| formula | symmetry | case | theory | remark | result | measured |
|---|---|---|---|---|---|---|
| calcium palladium arsenide (Ca2Pd3As5) | Ibam, No. 72 | - | DFT (r2SCAN) | - | mean Bader basin volume (Ca) 14.3 Å³; mean Bader basin volume (Pd) 20.1 Å³; mean Bader basin volume (As) 21.8 Å³ | - |
| intermetallic Ti3Bi | Cmcm, No. 63 | - | DFT (r2SCAN) | - | plasma frequency 1.96 eV; rms Fermi velocity 1.74 ×10⁵ m/s; lowest plasma frequency 1.51 eV; highest plasma frequency 2.41 eV | - |
| AsBa4BrS2 | P2/m, No. 10 | - | r2SCAN+rVV10 | - | mean Bader basin volume (Ba) 28.8 Å³; mean Bader basin volume (As) 47.0 Å³; mean Bader basin volume (S) 38.6 Å³; mean Bader basin volume (Br) 39.9 Å³ | - |
| ZnWO4 | P21/c | - | DFT (r2SCAN) | - | formation energy -2.0 eV/atom | ZnWO4 (monoclinic, P2/c): formation enthalpy -1230.9 kJ/mol, or -2.1262 eV/atom (298 K) |
| palladium platinum selenide (PdPtSe4) | C2/m, No. 12 | - | r2SCAN+rVV10 | - | exfoliation energy 25.5 meV/Å²; exfoliation energy 103 meV/atom; layer ionisation energy 5.82 eV | - |
| COTa2 | P4/mmm, No. 123 | - | DFT (r2SCAN) | - | lowest optical phonon at the zone centre (negative if imaginary) -190.6 cm⁻¹ | - |
| indium uranium chloride (In2UCl6) | P2_1/c, No. 14 | - | r2SCAN+U shifted to the HSE06 gap | - | onset of direct absorption at 1 per μm 3.32 eV; computed onset above band gap 0.35 eV; onset of direct absorption at 10 per μm 4.99 eV; direct absorption at 589 nm 0.00 per μm; efficiency of an ideal solar cell 0.5 μm thick by direct absorption 2.5 % | - |
| intermetallic YMo2Al4 | I4/mmm, No. 139 | - | linear response in r2SCAN | - | electron-phonon coupling λ 0.26 | - |
| AlO3Si | P-31m, No. 162 | electrons | HSE06 + SOC | - | Seebeck coefficient at 600 K (doping 1e+18 per cm³) -838 μV/K; Seebeck coefficient at 600 K (doping 1e+19 per cm³) -640 μV/K; Seebeck coefficient at 600 K (doping 1e+20 per cm³) -442 μV/K; Seebeck coefficient at 600 K (doping 1e+21 per cm³) -247 μV/K | - |
| neodymium copper oxide (Nd4Cu5O11) | C2/m, No. 12 | - | DFT (r2SCAN) | - | shear modulus 61 GPa; Young's modulus 161 GPa | - |
| CaMgBi | I4/mmm | - | r2SCAN+rVV10 | - | colour CIELAB (L*) 73; colour CIELAB (a*) -1; colour CIELAB (b*) -2; colour CIELAB (C*) 2 | - |
| mercury chromium sulfide (HgCr2S4) | Fd-3m, No. 227 | - | hybrid DFT (HSE06) | - | computed band gap 1.0 eV | optical gap 1.4 eV (optical absorption edge) |
| LiZnRhF6 | P42nm | - | DFT (r2SCAN) | - | electron density of states mass 3.0 m_e; effective density of conduction states at 300 K 1.3e+20 per cm³; distance to the next conduction band 0.00 eV; hole mass 28 m_e; hole density of states mass 28 m_e; effective density of valence states at 300 K 3.6e+21 per cm³ | - |
| GeSe2Zn | P3m1, No. 156 | electrons | HSE06 + SOC | - | highest power factor over relaxation time (with a coefficient of at least 100 microvolt per K, 300 K) 7.6 ×10¹⁰ W/(m K² s) | - |
| Pt5SnGe | P4/mmm | - | DFT (r2SCAN) | - | mean Bader basin volume (Pt) 18.0 Å³; mean Bader basin volume (Sn) 13.5 Å³; mean Bader basin volume (Ge) 10.9 Å³ | - |
| vanadium zirconium platinum sulfide (VZrPtS6) | P3m1, No. 156 | - | rVV10 | - | magnetic moment 0.1 μB/atom | - |
| glassy Zr59Ta34Ni7 (at.%) | - | - | DFT (r2SCAN) | a learned potential made the glass | Kubo-Greenwood resistivity at 300 K 142 μΩ cm | - |
| magnesium indium titanium sulfide (MgInTiS4) | Imma, No. 74 | - | r2SCAN+U and HSE06 | - | electronic permittivity 5.95; ionic permittivity 6.35; refractive index 2.44; birefringence 0.104; reflectance below the gap 0.175; electronic polarisability 22.3 Å³ per formula unit | - |
| K2MgSn | P63/mmc | temperature: 300 | Boltzmann equation in PET-MAD, on a structure that the potential relaxed and DFT didn't | - | share of the lattice thermal conductivity that is tunnelling between modes at 300 K by the Boltzmann equation in a learned potential 4.51 %; share of the heat-carrying phonons' scattering that is by four-phonon collisions at 300 K by the Boltzmann equation in a learned potential 11.2 %; free path beyond which half of the heat is carried at 300 K by the Boltzmann equation in a learned potential 25.6 nm; lattice thermal conductivity along a at 300 K by the Boltzmann equation in a learned potential 2.25 W/(m K); lattice thermal conductivity along b at 300 K by the Boltzmann equation in a learned potential 2.25 W/(m K); lattice thermal conductivity along c at 300 K by the Boltzmann equation in a learned potential 1.30 W/(m K) | - |
| Mg3O8Si2Zn | Cm, No. 8 | +1% uniaxial strain along [001] | TASK | - | computed band gap 5.7 eV | - |
| sodium octafluorotantalate (Na3TaF8) | C2/c, No. 15 | - | DFT (r2SCAN) | - | hole mass (at 3° from the normal to the ab plane) 12 m_e; hole mass (at 3° from a) 35 m_e | - |
| lead zinc tin nitride (PbZn2SnN4) | Pmn2_1, No. 31 | - | hybrid DFT (HSE06) | - | lattice thermal conductivity in its best direction at 300 K by the Boltzmann equation in HSE06 34.83 W/(m K) | - |
| PdTe2(0001) [P-3m1] grown on Dy2O3(110) [Ia-3] | - | - | r2SCAN+rVV10 | this method failed a lab check: work of separation | work of separation 0.58 J/m² | - |
| Na2CdNiCl6 | R3 | - | r2SCAN+U | - | electron effective mass 6.10 m_e | - |
| yttrium manganese gallium sulfide (Y3MnGaS7) | P6_3, No. 173 | - | r2SCAN and HSE06 | - | largest shear thickness coupling k2 4.1 %; largest clamped film e31f 0.49 C/m²; largest harvesting figure 1.7 GPa | - |
| strontium palladium oxide (Sr15Pd5O24) | R32, No. 155 | - | DFT (r2SCAN) | - | formation energy -2.3 eV/atom | - |
| barium strontium zirconium oxide (BaSrZr2O6) | R3m, No. 160 | - | DFT (r2SCAN) | - | computed smallest direct gap 3.830 eV | - |
| NaF(100) [Fm-3m]/YF3(010) [Pnma] | - | - | r2SCAN+rVV10 with HSE06 band edges | - | valence offset (film less substrate) 0.819 eV; conduction offset (film less substrate) -0.659 eV | - |
| NbNi2SeTe2 | P2_1/m, No. 11 | sheet, 2 layers | r2SCAN+D3(BJ) | - | cleavage energy 0.5 J/m2 | - |
| potassium scandium neptunium sulfide (K3Sc2NpS6) | C2/m, No. 12 | - | DFT (r2SCAN) | - | magnetic moment 0.0 μB/atom | - |
| potassium lithium manganese selenide (KLiMnSe2) | I-4m2, No. 119 | - | DFT (r2SCAN) | - | mean Bader basin volume (K) 22.8 Å³; mean Bader basin volume (Li) 3.5 Å³; mean Bader basin volume (Mn) 15.2 Å³; mean Bader basin volume (Se) 39.7 Å³ | - |
| scandium tungsten molybdenum oxide (ScWMoO6) | P-31c, No. 163 | - | r2SCAN+U | - | Neel temperature 7.3 K; mean field temperature 28 K; Curie Weiss temperature -9.1 K; magnon bandwidth 5.7 meV; fastest magnon speed 2.2 km/s; slowest magnon speed 0.45 km/s | - |